Calculated properties

Formula; Space group; Case; lab value; Method; Remark; top zone-centre optical mode [1/cm]
HgC10N2H8Br2; Cmmm; -; -; r2SCAN+rVV10; "has imaginary modes; without LO-TO splitting"; 3202
Al2GaInN4; R-3m; P = 10 GPa; -; DFT-PBEsol; without LO-TO splitting; 755
Rh2PtCu3; Amm2; -; -; DFT-PBEsol; without LO-TO splitting; 242
B2S3; Cmc21; -; -; DFT-r2SCAN; without LO-TO splitting; 719
GeP2O6F2; P-3; -; -; SevenNet-0+D3(BJ) (machine-learned potential); without LO-TO splitting; 1041
AuInS2; P-4m2; -; -; DFT (LDA); without LO-TO splitting; 297
Fe2GaV; Fm-3m; -; -; DFT (LDA); without LO-TO splitting; 312
Be2STe; I-42d; +1.2% isotropic strain within the (001) plane; -; DFT-r2SCAN; without LO-TO splitting; 579
FI; Cmcm; -; -; rVV10; "doubtful: it relaxed to a cell whose proportions differ from the given one's by over 8%; without LO-TO splitting"; 399
trigonal BaSi2; -; -; BaSi2 (orthorhombic, Pnma): highest zone-centre phonon 486 cm⁻¹ (film, Raman microscopy); DFT (LDA); without LO-TO splitting; 422
Na2BaMn(PO4)2; P-3m1; -; -; r2SCAN+U; "has imaginary modes; without LO-TO splitting"; 1116
AsCo2O2Sb; P21; -; -; PET-MAD-S 1.6 (machine-learned potential); without LO-TO splitting; 556